compound; space group; case; experiment; theory; remark; result
rhombohedral elemental antimony; -; +0.5% biaxial strain in the (11-20) plane; -; HSE12; doubtful: the k-mesh, or the interpolation on it, may be too coarse; density of states within about 0.2 eV of the Fermi level 0.040 states/eV per atom
NaIO3; R3m; -; NaIO3 (orthorhombic, Pnma): refractive index 1.74 (at 589 nm, greatest principal value); DFT-r2SCAN; -; "lowest optical phonon at the zone centre (negative if imaginary) 29.25 cm⁻¹; mean electronic relative permittivity 3.193; long-wavelength refractive index (mean over directions) 1.787"
CsCr(SO4)2; P-3; -; -; r2SCAN+U; -; "energy above hull 0.0 meV/atom; density 3.48 g/cm³"
Ti2RuMoC4; P2/m; -; -; DFT-PBEsol; -; "density of states within about 0.2 eV of the Fermi level 0.345 states/eV per atom; shear modulus (Hill average) 188.2 GPa; Young's modulus (Hill average) 470.5 GPa; Poisson's ratio (Hill average) 0.250; longitudinal speed of sound in a polycrystal 8.862 km/s; transverse speed of sound in a polycrystal 5.117 km/s"
Nb6IrSn; Pm-3; -; -; DFT-r2SCAN; -; "field gradient Vzz (Nb) -7.66 ×10²¹ V/m²; field gradient's asymmetry (Nb) 0.53; quadrupole coupling size (Nb) 59.2 MHz; highest NQR line (Nb) 9.65 MHz; field gradient Vzz (Ir) 0.00 ×10²¹ V/m²; field gradient Vzz (Sn) 0.00 ×10²¹ V/m²"
GaWMoO6; Pc; -; -; DFT-HSE06; -; "sizes of the largest moments within atomic spheres (Mo) 1.07 μB; sizes of the largest moments within atomic spheres (W) 0.43 μB"
Ca3MoN4; Pmn21; -; -; r2SCAN shifted to the HSE06 gap; -; "refractive index at 589 nm (along a) 2.43; refractive index at 589 nm (along b) 2.42; refractive index at 589 nm (along c) 2.38"
low quartz (silicon(IV) oxide); -; K_i-Zr_Si complex; -; PBE0; "the host may rearrange around Zr_Si–K_i(-1); Zr_Si–K_i(-1) may not be converged"; transition level above valence band (+1/-1) 6.88 eV
α-molybdic anhydride; Pnma; -; a = 13.867, b = 3.695, c = 3.957 Å (orthorhombic alpha-MoO3, powder, the setting, XRD Rietveld refinement, on the paper's own axes); revPBE; it relaxed far from the starting structure; "lattice constant a 18.856 Å; lattice constant b 3.671 Å; lattice constant c 4.008 Å"
Pd3SbAs; C2/m; -; -; DFT-r2SCAN; -; "states at the Fermi level per eV per atom of its element (Pd 4d) 0.20; states at the Fermi level per eV per atom of its element (Sb 5s) 0.060; states at the Fermi level per eV per atom of its element (Sb 5p) 0.37; states at the Fermi level per eV per atom of its element (As 4s) 0.042; states at the Fermi level per eV per atom of its element (As 4p) 0.40"
C14H8Cu2N6O; C2/c; point defect V_N, site 8f at 0.13 0.18 0.13, in equilibrium with the phases into which the crystal would decompose; -; r2SCAN+rVV10 with HSE06 band edges; -; formation energy with Fermi level in mid gap 1.65 eV
manganese hexafluorozirconate; R-3; -; -; r2SCAN + spin-orbit coupling; -; "magnetic anisotropy constant -0.072 MJ/m³; magnetic anisotropy energy -0.059 meV per magnetic atom"
BaMnBiF; P4/nmm; -; -; DFT-r2SCAN; -; Curie Weiss temperature -1470 K
YAl3Cl12(10-11) surface; P3112; -; -; r2SCAN+rVV10; -; surface energy 0.1 J/m2
K2CaZr(C2O4)4·8H2O; I-4; -; -; r2SCAN+rVV10; -; formation energy -1.5 eV/atom
Sc6Si2PSe3; C2/m; -; -; DFT-r2SCAN; -; "interband ε2 (0.5 eV) 1.9; interband ε2 (0.75 eV) 5.5; interband ε2 (1 eV) 10; interband ε2 (1.25 eV) 13; interband ε2 (1.5 eV) 15; interband ε2 (2 eV) 13"
Cr2Ti5O13; P-1; -; -; r2SCAN+U shifted to the HSE06 gap; -; "onset of direct absorption at 1 per μm 3.06 eV; theoretical onset above band gap 0.25 eV; onset of direct absorption at 10 per μm 3.71 eV; direct absorption at 589 nm 0.00 per μm; efficiency of an ideal solar cell 0.5 μm thick by direct absorption 4.0 %"
Ti5Mo4Zn; P4/mmm; -; -; DFT-r2SCAN; -; "colour CIELAB (L*) 77; colour CIELAB (a*) 1; colour CIELAB (b*) -1; colour CIELAB (C*) 1"
Au2PdIn; P4/mmm; -; -; DFT-r2SCAN; -; bulk modulus 142 GPa
R-3m CaCN2(01-12) on P42/nmc HfO2(100), fit 2; -; -; -; r2SCAN+rVV10; -; "work of separation 2.03 J/m²; shortest distance across 2.24 Å; interface dipole -0.0750 eV"
AgCdInPo3; Cm; -; -; DFT-r2SCAN; "without scattering by electrons; metallic, and in good metals electrons carry most of the heat; the lattice part leaves out scattering by electrons, so may be too high"; "lattice thermal conductivity along a at 300 K by the Boltzmann equation in r2SCAN 0.73 W/(m K); lattice thermal conductivity along b at 300 K by the Boltzmann equation in r2SCAN 0.86 W/(m K); lattice thermal conductivity along c at 300 K by the Boltzmann equation in r2SCAN 0.70 W/(m K); mean lattice thermal conductivity with one isotope of each element at 300 K by the Boltzmann equation in r2SCAN 0.77 W/(m K); lattice thermal conductivity in its best direction at 300 K by the Boltzmann equation in r2SCAN 0.86 W/(m K)"
TiAg2Al9; P4/mmm; neutral Ag vacancy, 48-atom cell; -; DFT-PBEsol; -; density of states within about 0.4 eV of the Fermi level 0.411 states/eV per atom
manganese(II) hexacyanoruthenate(II); P-31m; -; -; DFT-r2SCAN; -; "energy above hull 149 meV/atom; cohesive energy 5.83 eV/atom; density 2.88 g/cm³"
LaErO3; Pnma; -; -; DFT-HSE06; 4f levels left out; theoretical band gap 6.4 eV